formula	volume of the unit cell (measured) [Å³]
V2N (β, hexagonal, P-31m, 9 atoms per cell, beta phase, range VN0.37 to VN0.493)	95
Pt2FeCu (tulameenite, P4/mmm, 4 atoms per cell)	54.16
Pu5Ir3 (W5Si3 type, I4/mcm, 32 atoms per cell, approximately stoichiometric, X-ray diffraction)	694.5
PtTe2 (CdI2 type, P-3m1, Z = 1)	72.87
MoP3Pb2O11 (P21/c, Z = 4, 294 K, diffraction)	911
Ce2Te4O11 (C2/c, 68 atoms per cell, diffraction)	1057
Mn (α, A12, I-43m, 58 atoms per cell, 293 K)	707.8
FeSi (B20, P213, 8 atoms per cell, powder, mechanically alloyed, formed alongside B2 Fe(Al,Si))	90.52
K3B3H8O10 (Cmc21, Z = 4, 296 K, diffraction)	993
LiPrGe2 (Pnma, Z = 4, 200 K, diffraction)	328.7
Al3Gd (hexagonal, P63/mmc, 8 atoms per cell)	159.7
C16H16Cl4N2O6U (P-1, Z = 1, 298 K, diffraction)	564.6
DyCu2In (MnCu2Al type, Fm-3m, 16 atoms per cell)	286.6
Ga3Pb5F19 (I4cm, 108 atoms per cell, 298 K, diffraction)	1528
CdP2O6 (C2/c, Z = 8, 296 K, diffraction)	965.6
RbH (Fm-3m, Z = 4, 298 K, diffraction)	218.8
CuI (diamond-like, F-43m, Z = 4)	220.7
Mo3Ge (β-W type, Pm-3n, Z = 2)	120
C14H20Cl4N2O4U (P-1, Z = 1, 100 K, diffraction)	510.4
TlSb4F13 (I-4, 36 atoms per cell, 295 K, diffraction)	611.6
AuF5 (Pnma, 48 atoms per cell, diffraction)	682.3
AgH3C3N2 (Pbca, Z = 8, 293 K, diffraction)	830.8
Ba2MnWO6 (Fm-3m, Z = 4, X-ray powder diffraction)	552
Mg6MnO8 (ordered defect rock salt, cubic, Fm-3m, Z = 4)	588.7
ThOs2 (Fd-3m, 24 atoms per cell, diffraction)	459.2
BaTiO3 (cubic perovskite, Pm-3m, Z = 1, cubic phase, stable above 393 K)	64.57
RbCu4S3 (P4/mmm, Z = 1)	144.6
CsLuCdTe3 (Cmcm, 24 atoms per cell, 293 K, diffraction)	873.5
Zr3Hg (A15, Pm-3n, Z = 2)	171.8
RhTe2 (CdI2 type, high-temperature, P-3m1, Z = 1)	71.99
TbRhO3 (Pnma, 20 atoms per cell, 294 K, diffraction)	230.2
Sr5B3O9F (Pnma, Z = 4, diffraction)	998.1